DFT results

triclinic BaAu<sub>2</sub>SnSeS<sub>3</sub> (P1)
functional: HISS
calculated smallest direct gap: 2.459 eV
hole mass (harmonic mean over directions): 0.556 m_e

trigonal Ca<sub>3</sub>Zn<sub>5</sub>S<sub>7</sub>Se (P3m1)
functional: optB88-vdW
calculated smallest direct gap: 1.393 eV

KCN6O2 (P-1)
functional: HISS
calculated smallest direct gap: 5.044 eV

tetragonal MgSc<sub>2</sub>Se<sub>4</sub> (I-42m)
functional: DD-r2SCANH
calculated smallest direct gap: 3.789 eV
measured: MgSc2Se4 (Fd-3m): optical gap = 2.3 eV (a weak edge, below a stronger one near 2.8 eV, at 295 K, from a Tauc plot of absorption, on a powder)

monoclinic Cd<sub>4</sub>SnSiO<sub>8</sub> (P2/m), under an applied pressure of 4.5 GPa
functional: optB88-vdW
calculated smallest direct gap: 0.728 eV

trigonal RbLiHgF<sub>6</sub>(11-20) surface (P312), t<sub>film</sub> = 8.1 Å
functional: HSE06 hybrid DFT
calculated smallest direct gap: 0.593 eV

B8 MgTe
functional: DSH
calculated smallest direct gap: 2.882 eV
measured: MgTe (F-43m): band gap = 3.5 eV (quoted in the Experimental column of Table 1)

monoclinic Sr<sub>4</sub>O<sub>2</sub>SBr<sub>2</sub> (C2/m)
functional: r2SCAN meta-GGA
calculated smallest direct gap: 2.973 eV

monoclinic Lu<sub>2</sub>Si<sub>2</sub>Se<sub>7</sub> (C2/m)
functional: DFT-LDA
calculated smallest direct gap: 1.012 eV

Ga2S3 (Imm2)
functional: HSE03
calculated smallest direct gap: 2.531 eV
measured: Ga2S3 (Cc): band gap = 2.8 eV

W4SeTe7 (Pm), +2.4% uniaxial strain along [100], other dimensions held
functional: r2SCAN+rVV10
calculated smallest direct gap: 0.842 eV

Hg2ZnO3 (Cmc21), (100) surface, 10.5 Å film
functional: HISS
calculated smallest direct gap: 1.971 eV